DFT results

1. KSrCO3F (space group P-6m2), -3% biaxial strain in the (0001) plane: PET-OMAD-S (machine-learned potential) volume 15 Å³ per atom [lab value: unstrained KSrCO3F (P-6m2): volume 16.07 Å³/atom (293 K, diffraction)]
2. Nb2V3Fe (space group R-3m), under biaxial strain of +3% in the (0001) plane: PBEsol volume 15 Å³ per atom
3. Sr2N (space group R-3m), spin polarisation off: r2SCAN volume 30 Å³ per atom
4. Li7AsN4 (space group P4_2/nmc): r2SCAN volume 9 Å³ per atom
5. Ba5SnS6 (space group C2/m): HSE06 volume 32 Å³ per atom
6. SiC (space group P4122): HSE06 volume 11 Å³ per atom [lab value: SiC (R3m): volume 10.36 Å³/atom (diffraction)]
7. TlNdSiS4 (space group P2_1/m): r2SCAN+rVV10 volume 25 Å³ per atom
8. Sr3Tm2Si5 (space group P2_1/m): r2SCAN volume 25 Å³ per atom
9. Mg4Sc5In3S16 (space group P2): r2SCAN+rVV10 volume 22 Å³ per atom
10. Ba3Mg2P4 (space group C2/m): r2SCAN+rVV10 volume 27 Å³ per atom
11. TiCo3 (space group Fm-3m): PBEsol volume 11 Å³ per atom [lab value: TiCo3 (Pm-3m): volume 11.80 Å³/atom (diffraction)]
12. double perovskite MgLa2GeO6, under uniaxial strain of +3% in the [11-20] direction: r2SCAN volume 12 Å³ per atom
13. CuC2N3 (space group Pnma): r2SCAN volume 14 Å³ per atom
14. ordered Sc0.5In0.5N (space group P-4m2): PBEsol volume 15 Å³ per atom
15. Sc4PS3 (space group Cmmm): r2SCAN volume 18 Å³ per atom
16. K3Am(PO4)2 (space group P2_1/m): r2SCAN volume 14 Å³ per atom